Simulation summary

Cd2Hg2Se3Te (space group P1), neutral Se vacancy (site 1 of 3), 32-atom cell / WC / computed widest band gap in the vicinity of the Fermi level: 0.523 eV / computed highest occupied to lowest unoccupied eigenvalue gap: 0.523 eV
K<sub>6</sub>O<sub>2</sub>ClBr (space group #65), Li<sub>i</sub> (q = 0) defect, 30-atom cell / HSE06 hybrid DFT / computed widest band gap in the vicinity of the Fermi level: 1.948 eV / computed highest occupied to lowest unoccupied eigenvalue gap: 0.000 eV
YScIn2N4 (space group C2/m) / DFT-LDA / computed widest band gap in the vicinity of the Fermi level: 0.946 eV / computed highest occupied to lowest unoccupied eigenvalue gap: 0.946 eV
CsH (space group #187), Rb<sub>Cs</sub> defect, 1 in 18 / DSH / computed widest band gap in the vicinity of the Fermi level: 5.067 eV / computed highest occupied to lowest unoccupied eigenvalue gap: 5.067 eV; vs experiment: CsH (Fm-3m): band gap = 4.4 eV (at zero pressure)
RbTlS<sub>2</sub>O<sub>8</sub> (space group #155), Se<sub>S</sub> defect, 1 in 8 / r2SCAN+D3(BJ) / computed widest band gap in the vicinity of the Fermi level: 2.622 eV / computed highest occupied to lowest unoccupied eigenvalue gap: 2.622 eV
In<sub>2</sub>Ga<sub>4</sub>Te<sub>3</sub>S<sub>3</sub>, Sb<sub>Te</sub> defect (next to 1 Ga and 2 In) in a sheet, 16.7% Sb / HSEsol / computed widest band gap in the vicinity of the Fermi level: 1.219 eV / computed highest occupied to lowest unoccupied eigenvalue gap: 0.000 eV
chalcopyrite ZnSiAs<sub>2</sub>, Ga<sub>Zn</sub> defect, 1 in 8 / HSE06 hybrid DFT / computed widest band gap in the vicinity of the Fermi level: 1.442 eV / computed highest occupied to lowest unoccupied eigenvalue gap: 0.000 eV; vs experiment: undoped ZnSiAs2 (I-42d): band gap = 1.74 eV (experimental pseudodirect gap quoted from Landolt-Börnstein)
Cd<sub>5</sub>Se<sub>2</sub>Te<sub>3</sub> (space group #44), Te<sub>Se</sub> (q = 0) defect, 30-atom cell / HSE06 hybrid DFT / computed widest band gap in the vicinity of the Fermi level: 1.374 eV / computed highest occupied to lowest unoccupied eigenvalue gap: 1.374 eV; vs experiment: undoped CdSe0.4Te0.6 (alloy): band gap = 1.32 eV (minimum of gap versus composition)